double perovskite WNiBa2O6; AM05; calculated direct gap E_g^dir 1.27 eV [expt.: band gap = 3.2 eV (powder, UV-visible diffuse reflectance)]